Simulation summary

Task: estimate the DFT-HSE06 result for Cu2Rb6O5 (Cm).
Answer: calculated E_gap 2.75 eV

Q: What does DFT-HSE06 give for MgAl2Se4 (Ama2)?
A: The calculated E_gap is 2.62 eV.

Task: estimate the revPBE0 result for BaS3 (P-421m) (+0.5% biaxial strain in the (001) plane).
Answer: calculated E_gap 3.28 eV
Measurements on BaS3 (P-421m) find an optical gap of 2.6 eV (give or take 0.1, at room temperature, from a Tauc plot of transmittance, on a polycrystalline film).

Task: estimate the DFT-HSE06 result for SrLi2GeSe4 (I-42m) (at 1 GPa).
Answer: calculated E_gap 2.24 eV

Q: What does DFT-HSE06 give for IrBr2Cl6 (C2/c)?
A: The calculated E_gap is 0.96 eV.

Q: What does LDA (VWN) give for PtTe (R-3m) (-2.4% uniaxial strain along [1-100])?
A: The calculated E_gap is 0.00 eV.
Experimentally, unstrained PtTe (R-3m) has a band gap of 0 eV (a metal, no gap).

Q: What does DFT-r2SCAN give for Bi2Ca2O7 (Pnma)?
A: The calculated E_gap is 1.08 eV.

Q: What does DFT-HSE06 give for ZnCu2SiTe2S2 (C2)?
A: The calculated E_gap is 1.78 eV.